First-principles data

Compound & Symmetry & Case & Functional & Remark & Result & experiment \\
\hline
BiAgNaCl$_{5}$ & C2/c & - & r2SCAN+rVV10 & - & calculated energy band gap 3.33 eV & - \\
Rh$_{3}$InTe$_{5}$ & P2/m & - & r2SCAN meta-GGA & - & In-site V$_{zz}$ -10.4 ×10²¹ V/m²; In quadrupolar asymmetry parameter η$_{Q}$ 0.51; modulus of the indium nuclear quadrupole coupling e²Qq/h 194 MHz; highest In NQR frequency 31.7 MHz & - \\
Ni3B2O6 & Pnnm & temperature: 300 & Boltzmann equation in PET-OMat, on a structure that the potential relaxed and DFT didn't & - & MLIP-BTE fraction of phonon thermal conductivity arising from intermode tunneling at room temperature 3.98 %; four-phonon scattering rate normalized to the total rate for heat-carrying phonons at room temperature (BTE with MLP force constants) 3.8 %; Λ$_{50}$ at room temperature (phonon BTE, MLIP) 39.2 nm; BTE-calculated a-axis lattice thermal conductivity κ$_{L}$ at room temperature using a machine learning potential (MLP) 10.12 W/(m·K); phononic thermal conductivity κ$_{ph}$ parallel to the crystallographic b axis at room temperature from the BTE with a machine learning potential (MLP) 9.16 W/(m·K); κ$_{L}$ along c at room temperature (MLIP-BTE) 9.14 W/(m·K) & - \\
La$_{0.6}$Al$_{0.4}$O$_{0.91}$N$_{0.39}$/4H-SiC interface & - & - & r2SCAN with hybrid band edges & a learned potential made the glass; this method failed a lab check: barrier for electrons & conduction band offset (barrier for electrons) 0.247 eV & - \\
Sn$_{2}$Mn$_{3}$ & Pnma & shear strain of +5.4% between the [100] and [010] directions & DFT (PBEsol) & - & DOS within ~0.4 eV of E$_{F}$ 0.934 states/eV per atom; DOS spin polarization near E$_{F}$ -5.30 %; maximum local spin moment 2.487 μ_B; energy relative to the unstrained structure 9.503 meV/atom; shear stress 3.579 GPa & unstrained Sn2Mn3 (Pnma): ordered moment = 2.3 μB (powder, for Mn, neutron diffraction at low temperature) \\
C$_{5}$H$_{7}$N$_{3}$O$_{3}$ & P2$_{1}$/c & - & DD-RSH-CAM & - & calculated energy band gap 5.09 eV & - \\
Ta2N & P42/mnm & (110) surface & r2SCAN meta-GGA & perhaps lowered by a distortion & surface energy 2.74 J/m2 & - \\
AlAsO$_{4}$ & Cmmm & (1 0 0) slab, thickness t = 6.0 Å & vdW-DF3-opt1 & - & VBM depth below vacuum 8.12 eV & - \\
PdNa$_{2}$F$_{4}$ & P2$_{1}$/c & - & HSE06 hybrid DFT & - & ion-clamped dielectric constant 2.21; refractive index (RI) 1.49; birefringence 0.080; sub-bandgap reflectance 0.038; electronic polarisability 6.45 Å³ per formula unit & - \\
BiLaBa$_{2}$O$_{6}$ & P2$_{1}$/c & - & r2SCAN shifted to the HSE06 gap & - & refractive index n (λ → ∞) 2.03; ion-clamped dielectric constant 4.13; 589 nm refractive index 2.09; birefringence in the long-wavelength limit 0.017; refractive-index anisotropy at 589 nm 0.018; Abbe number V$_{d}$ 24 & - \\
As$_{28}$S$_{40}$Sb$_{32}$ glass & - & - & r2SCAN+rVV10 & a learned potential made the glass; this method failed its lab check; its conductivities tend to be low & Allen-Feldman thermal conductivity at room temperature 0.172 W/(m·K); α(300 K) 0.122 mm²/s & - \\
In2BiSb & I-42d & (001) surface, ending in half a plane of In over BiSb & r2SCAN+rVV10 & - & perpendicular relaxation of the outermost indium atoms away from the slab's central plane -1.45 Å & - \\
In$_{2}$Nd$_{2}$BaO$_{7}$ & P4$_{2}$/mnm & 300 K & r2SCAN meta-GGA & - & median free path of the heat carriers 33 nm; median speed of heat-carrying phonons 2.6 km s⁻¹; thermal-conductivity-weighted median phonon lifetime 13 ps & - \\
BaWTeO5F2 & P21/c & O vacancy, site 4e at 0.29 0.51 0.41 & r2SCAN with HSE06 band edges & further charges may be stable & (+2/0) thermodynamic transition level above the valence band edge 2.56 eV; (+2/0) thermodynamic transition level below the conduction band edge 1.97 eV & - \\
ZrMgAc$_{2}$O$_{6}$ & P2$_{1}$/c & - & r2SCAN meta-GGA & - & b-axis hole mass m$_{h}$,b 3.0 m₀; hole mass 12° off the c-axis 3.2 m₀; hole effective mass at 12° from the normal to the bc plane 6.4 m₀ & - \\
Ga$_{3}$Co$_{2}$La$_{3}$ & Cmcm & non-spin-polarized & r2SCAN meta-GGA & - & E$_{f}$ -0.36 eV per atom & - \\
CsGeTaS$_{5}$ & P-1 & - & r2SCAN + SOC & The undoped crystal's own electrons and holes change the coefficient by 10 μV/K or more up to 10¹⁸ per cm³ at 900 K, and the second set's often at heavier doping and lower temperature too. Those values hang on the gap, and on giving electrons and holes the same relaxation time. r2SCAN usually makes a gap too narrow. HSE06 gives these bands a gap of 1.70 eV & S (undoped, 600 K) -726 μV/K; S (undoped, 900 K) -540 μV/K & - \\
AlInP$_{2}$(001) (P-4m2) [zincblende (100)] on a ZnSiAs$_{2}$(100) (I-42d) substrate, fit 4 & - & - & r2SCAN+rVV10 with dielectric-dependent hybrid r2SCAN band edges & not checked against measurements & VBO (AlInP$_{2}$ relative to ZnSiAs$_{2}$) -0.60 eV; CBO (AlInP$_{2}$ relative to ZnSiAs$_{2}$) 0.00 eV & - \\
RuMg$_{2}$Ge$_{2}$ & C2/m & 99Ru Mössbauer spectrum & r2SCAN meta-GGA & - & chemical isomer shift of Ru relative to ruthenium metal -0.41 mm/s; nuclear quadrupole coupling constant of ruthenium -0.43 mm/s; Ru-site V$_{zz}$ -5.52 ×10²¹ V/m²; Ru quadrupolar asymmetry parameter η$_{Q}$ 0.57 & - \\
SnMn$_{3}$O$_{6}$ & Pc & - & HSE06 hybrid DFT & - & calculated energy band gap 2.03 eV & - \\
BiAu$_{2}$Ca$_{2}$ & Cmmm & - & r2SCAN+rVV10 & - & ω$_{p}$ 4.91 eV; rms band velocity at the Fermi level 9.84 ×10⁵ m/s; resistivity–mean free path product (ρλ) 21.5 ×10⁻¹⁶ Ω m²; minimum plasma frequency 3.82 eV; largest principal plasma frequency 6.36 eV; figure of merit ρλ along the optimal transport axis 14.3 ×10⁻¹⁶ Ω m² & - \\
ZrHfO$_{4}$ & Pc & tantalum–aluminum complex (TaHf–AlZr), alloy in an ordered configuration & HSE06 hybrid DFT & some electrons of Al_Zr–Ta_Hf(-5) may be the host's own; Al_Zr–Ta_Hf(-5) may not be converged; some electrons of Ta_Hf(-4) may be the host's own & binding energy of the complex for Fermi level at the conduction band minimum (> 0 is attractive) -0.23 eV & - \\
Y$_{3}$Si & Pm-3m & - & PET-OMat-S (machine-learned potential) & - & E$_{f}$ -0.24 eV per atom & - \\
AgK$_{2}$RbO & P4/mmm & - & r2SCAN+rVV10 & - & nearest-neighbour K–O distance 2.62 Å; nearest-neighbour Rb–O distance 2.77 Å; nearest-neighbour Rb–Ag distance 3.71 Å & - \\
RbB$_{3}$S$_{5}$ & P1 & lattice fixed to that of KB$_{3}$S$_{5}$ & DFT (PBEsol) & - & low-frequency dielectric constant 6.1 & - \\
C$_{4}$H$_{8}$O$_{2}$ & P-1 & - & r2SCAN+rVV10 & - & E(VB) − E(VB−1) 0.01 eV & - \\
Pb$_{2}$NaLiCl$_{6}$ & R3 & ordering with R3 symmetry, 38% of pairs unlike & r2SCAN meta-GGA & - & E$_{f}$ -1.62 eV per atom & - \\
IrNb$_{2}$S$_{6}$ & C2/m & - & r2SCAN+rVV10 & - & shear modulus μ 26.7 GPa; modulus of elasticity in tension 67.0 GPa; ν 0.26; volumetric mass density 5.38 g/cc; bulk modulus under hydrostatic loading 36.3 GPa; universal elastic anisotropy index 6.0 & - \\
CdHgO$_{2}$ & C2/m & electrons & HSE06 + SOC & - & peak thermoelectric power factor per relaxation time at room temperature 2.8 ×10¹⁰ W/(m K² s); peak thermoelectric power factor per relaxation time at 600 K 7.7 ×10¹⁰ W/(m K² s); peak thermoelectric power factor per relaxation time at 900 K 14 ×10¹⁰ W/(m K² s) & - \\
Al$_{0.68}$Mg$_{0.32}$O$_{1.34}$ glass & - & - & r2SCAN+rVV10 & a learned potential made the glass & gravimetric density 3.058 g/cc; modulus of elasticity in tension 146.568 GPa; mean cation coordination number 4.599; average bond distance 1.878 Å; ΔE$_{form}$ -3.138 eV per atom & - \\
Zr2NbTe6 & C2/m & - & r2SCAN+rVV10 & metallic, and in good metals electrons carry most of the heat & B/G 1.84; longitudinal sound velocity 2.75 km s⁻¹; shear-wave speed c$_{s}$ 1.54 km s⁻¹; average sound velocity 1.72 km s⁻¹; Θ$_{D}$ 164 K; glass limit of κ$_{lat}$ 0.33 W/(m·K) & - \\
Ga$_{3}$AgSc$_{2}$ & P3m1 & - & r2SCAN meta-GGA & - & average volume per atom 18.4 Å³/atom & - \\